Simulation summary

When Sc2Cu2Sb [P4/mbm] is calculated with r²SCAN, the theoretical VBM–CBM gap is 0.00 eV.
When C5H5Cl3Zr [P21/m] (at 1.5 GPa) is calculated with MVS, the theoretical VBM–CBM gap is 3.90 eV.
When FeGeSr [P4/nmm] is calculated with HSE06, the theoretical VBM–CBM gap is 0.21 eV.
When GdCmZr2O7 [Imma] is calculated with HSE06, the theoretical VBM–CBM gap is 4.20 eV.
We ran HSE06 on NbO8P2Rb [P21/c] and found that its theoretical VBM–CBM gap is 5.13 eV.
When Ba8InPd2Rh [P2/m] is calculated with r²SCAN, the theoretical VBM–CBM gap is 0.00 eV.
When SrCuSb [I41md] is calculated with HSE06, the theoretical VBM–CBM gap is 0.26 eV.
We ran HSE06 on Cl2F2Fr2Hg [I4/mmm] and found that its theoretical VBM–CBM gap is 3.65 eV.
When In2NiSr2 [C2/m] is calculated with r²SCAN, the theoretical VBM–CBM gap is 0.00 eV.
When Na2UO4 [P2/m] is calculated with HSE06, the theoretical VBM–CBM gap is 3.23 eV.
When Cs2I4Pt [P4/mmm] is calculated with r2SCAN+rVV10, the theoretical VBM–CBM gap is 1.63 eV.
We ran r²SCAN on C2LiSe2 [C2/m] and found that its theoretical VBM–CBM gap is 0.63 eV.
In experiments on PtTe2 (layered 1T, P-3m1), the band gap is 0.5 eV (monolayer, scanning tunneling spectroscopy). When PtTe2 [P-3m1] (-2% biaxial strain in the (0001) plane) is calculated with HSE06, the theoretical VBM–CBM gap is 0.00 eV.
We ran HSE06 on KPbVBr6 [P-31c] and found that its theoretical VBM–CBM gap is 2.25 eV.
When Y3InN2 [P63/mmc] is calculated with HSE06, the theoretical VBM–CBM gap is 0.00 eV.
When CdSc2Zr [P4/mmm] (+1.5% biaxial strain in the (001) plane) is calculated with HSE06, the theoretical VBM–CBM gap is 0.00 eV.